According to GLLB-SC, MgZnSe2 (R-3m) (+2.25% shear strain between [11-20] and [0001]) (remark: doubtful) has an electron effective mass of 0.27 electron masses. According to PBEsol, wurtzite AlN (P6$_{3}$mc, #186) (ε$_{biax}$ = +0.5% in the (10$\bar{1}$0) plane) has an electron effective mass of 0.29 electron masses. At the PBEsol level, O6 Pb1 Sn1 Zr2 (P4/mmm, #123) (remark: doubtful) shows an electron effective mass of 0.25 electron masses. At the PBEsol level, GeSi3O8 (Immm) shows an electron effective mass of 0.42 electron masses. At the PBE+D3 level, InAl2P2As (I-4m2) (remark: doubtful) shows an electron effective mass of 0.33 electron masses. According to r²SCAN, HfSiC2 (R3m) (remark: doubtful) has an electron effective mass of 0.69 electron masses. In experiments on ZnO (wurtzite, P63mc) at ambient pressure, the electron mass is 0.24 m_e. At the PBE level, wurtzite ZnO (P63mc) (at 2.5 GPa) shows an electron effective mass of 0.16 electron masses. At the PBE level, B3 N2 P1 (I$\bar{4}$m2, #119) shows an electron effective mass of 0.42 electron masses. According to rSCAN, ordered Ga$_{0.5}$Al$_{0.5}$Sb (P$\bar{4}$m2, #115) (ε$_{biax}$ = -1.2% in the (001) plane) has an electron effective mass of 0.13 electron masses. Measurements on ZnS (P63mc) find an electron mass of 0.28 m_e (experimental value quoted from Madelung's 1992 compilation). At the vdW-DF-cx level, 2H-ZnS shows an electron effective mass of 0.17 electron masses. At the r²SCAN level, Ba8HfSn7O24 (Pm-3m) shows an electron effective mass of 0.27 electron masses. At the PBEsol level, LiPN2 (I-42d) (at 5 GPa) shows an electron effective mass of 0.43 electron masses.